crystal; space group; system; theory; remark; result; experimental value
Zr5FePb3; P63/mcm; -; r2SCAN; -; "Curie temperature 280 K; mean field temperature 530 K; Curie Weiss temperature 530 K; magnon bandwidth 215 meV"; -
MgHgSi2As4; I-4; holes; HSE06 + spin-orbit coupling; -; "Seebeck coefficient at 900 K (doping 1e+18 per cm³) 709 μV/K; Seebeck coefficient at 900 K (doping 1e+19 per cm³) 512 μV/K; Seebeck coefficient at 900 K (doping 1e+20 per cm³) 321 μV/K; Seebeck coefficient at 900 K (doping 1e+21 per cm³) 151 μV/K"; -
monoclinic GaAlO3; -; -; r2SCAN with HSE06 band edges; only lower bounds; "p type limit above valence band 0.62 eV; n type limit below conduction band 0.25 eV"; -
Cu2FeAlO4; P2/c; -; r2SCAN+U; -; volume 10.7 Å³/atom; -
LaSc2O4; I41/amd; molybdenum on the scandium site (MoSc), substituted fraction x = 1/8; r2SCAN; -; "lattice constant a 6.547 Å; lattice constant c 9.313 Å; mean distance from the doped site to its 6 nearest neighbours 2.455 Å; change in volume per atom -0.348 %"; -
CaMg14NiO16; Pmmm; -; r2SCAN+U; -; "nearest neighbours (Mg–O) 2.01 Å; nearest neighbours (Ni–O) 2.01 Å; nearest neighbours (Ca–O) 2.13 Å"; -
ZnNiSnO4; Imma; temperature: 600 K; r2SCAN+U; -; "lattice thermal conductivity within one 100 nm grain (a) 5.1 W/(m K); lattice thermal conductivity within one 100 nm grain (b) 7.2 W/(m K); lattice thermal conductivity within one 100 nm grain (c) 5.5 W/(m K)"; -
Ba5Ge3; P4/ncc; -; r2SCAN; -; "reflectance (450 nm) 43 %; reflectance (550 nm) 45 %; reflectance (633 nm) 43 %; reflectance (650 nm) 43 %"; -
L10 MnPd; -; [001] axis strained by +3%, remaining dimensions unchanged; r2SCAN+SOC; -; "density of states within about 0.4 eV of the Fermi level 0.338 states/eV per atom; largest spin moment on one atom 4.166 μB; largest orbital moment on one atom, in size 0.005 μB"; unstrained MnPd (CuAuI type, P4/mmm): ordered moment = 4.4 μB (for Mn, 298 K, neutron diffraction)
Cd4ZnO5; R3m; -; HSE06; -; computed band gap 1.08 eV; Cd0.8Zn0.2O (alloy, Fm-3m): optical gap = 2.52 eV (film, Optical gap)
La4IrIn2; C2/m; -; r2SCAN; -; energy of formation -0.64 eV/atom; -
Na2MgNpSe4; P2/m; -; r2SCAN; -; volume 24.6 Å³/atom; -
MgB4; Pnma; Al on B's site, site 4c at 0.05 0.25 0.65, in the growth that favours it most; r2SCAN with HSE06 band edges; -; formation energy with Fermi level at valence band top (charge 0) 2.76 eV; -
SrYMn2O6; Pmn21; -; r2SCAN+U; -; "states at the Fermi level per eV per atom of its element (Sr 4d) 0.004; states at the Fermi level per eV per atom of its element (Y 4d) 0.016; states at the Fermi level per eV per atom of its element (Mn 3d) 0.36; states at the Fermi level per eV per atom of its element (O 2p) 0.086"; -
SrGa2Se2S2; Cccm; temperature: 600 K; r2SCAN+rVV10; -; "lattice thermal conductivity (a) 2.4 W/(m K); lattice thermal conductivity (b) 1.2 W/(m K); lattice thermal conductivity (c) 1.2 W/(m K)"; -
KCd4As3; R-3m; conduction electrons; r2SCAN + spin-orbit coupling; The undoped crystal's own electrons and holes change the coefficient by 10 μV/K or more up to 10¹⁹ per cm³ at 300 K, up to 10¹⁹ at 600 K and up to 10¹⁹ at 900 K, and the second set's often at heavier doping and lower temperature too. Those values hang on the gap, and on giving electrons and holes the same relaxation time. r2SCAN usually makes a gap too narrow; highest power factor over relaxation time (with a coefficient of at least 100 microvolt per K, 600 K) 5.4 ×10¹⁰ W/(m K² s); -
Mg2PdGa3; Pmm2; -; r2SCAN; -; resistivity times mean free path along worst axis 17.2 ×10⁻¹⁶ Ω m²; -
Zr3N4; Pnma; lithium interstitial (Li_{i}); r2SCAN with HSE06 band edges; -; transition level below conduction band (+1/0) 0.01 eV; -
Ag2Au9In; P4/mmm; -; r2SCAN; -; "colour CIELAB (L*) 86; colour CIELAB (a*) 13; colour CIELAB (b*) 18; colour CIELAB (C*) 22"; -
Sc2(CN2)3; C2/m; p-type transport; r2SCAN + spin-orbit coupling; -; "Seebeck coefficient at 900 K (doping 1e+18 per cm³) 725 μV/K; Seebeck coefficient at 900 K (doping 1e+19 per cm³) 527 μV/K; Seebeck coefficient at 900 K (doping 1e+20 per cm³) 330 μV/K; Seebeck coefficient at 900 K (doping 1e+21 per cm³) 150 μV/K"; -
ZrSe3; P21/m; -; r2SCAN+rVV10; -; volume 24.1 Å³/atom; volume = 23.89 Å³/atom (diffraction)
LiPa3O8; Pm-3m; -; HSE06; -; "computed least direct gap 4.35 eV; computed band gap with spin-orbit coupling 4.07 eV; density 9.27 g/cm³; energy above competing phases -28 meV/atom"; -
Li2Ta2O3F6; P3121; -; r2SCAN; -; "quadrupole coupling size (Ta) 327 MHz; highest NQR line (Ta) 68.4 MHz"; -
Ti3NbO8; P2/m; -; r2SCAN; the magnetic order is undecided; net moment 0.04 μB/atom; -
FrCoBr3; P63/mmc; -; r2SCAN+U+rVV10; -; "energy above hull 0.0 meV/atom; density 5.52 g/cm³; formation energy with spin-orbit coupling -1.252 eV/atom"; -
tetragonal VIr; -; -; revTPSS; -; volume 13.5 Å³/atom; volume = 14.00 Å³/atom (diffraction)
Fe2Pt; P-3m1; pressurized to 5 GPa; PBEsol+SOC; -; "density of states within about 0.2 eV of the Fermi level 1.205 states/eV per atom; largest spin moment on one atom 2.767 μB; largest orbital moment on one atom, in size 0.099 μB"; -
Sr2Ag4Zn3In; C222; copper on the zinc site (CuZn) (8-fold site), substituted fraction x = 1/9; PBEsol; -; density of states within about 0.4 eV of the Fermi level 0.470 states/eV per atom; -
amorphous Hf0.56Si0.26La0.18O1.91; -; -; r2SCAN+rVV10; "a learned potential made the glass; this method failed its lab check; its conductivities tend to be low"; Allen-Feldman thermal conductivity (600 K) 0.785 W/(m K); -
NiAs-type CoSb; P63/mmc; (11-20) slab, 3.8 Å thick; PBEsol; -; "density of states within about 0.4 eV of the Fermi level 1.188 states/eV per atom; spin polarisation near the Fermi level -38.18 %; largest spin moment on one atom 0.429 μB"; -
CsRbK4Bi2; P-6m2; -; r2SCAN+rVV10; -; "field gradient Vzz (Cs) 15.1 ×10²¹ V/m²; field gradient's asymmetry (Cs) 0.00; quadrupole coupling size (Cs) 1.26 MHz; highest NQR line (Cs) 0.269 MHz; field gradient Vzz (Rb) 7.74 ×10²¹ V/m²; field gradient's asymmetry (Rb) 0.00"; -
NaTl2; I4/mmm; -; r2SCAN; -; "mean Bader basin volume (Na) 10.7 Å³; mean Bader basin volume (Tl) 36.6 Å³"; -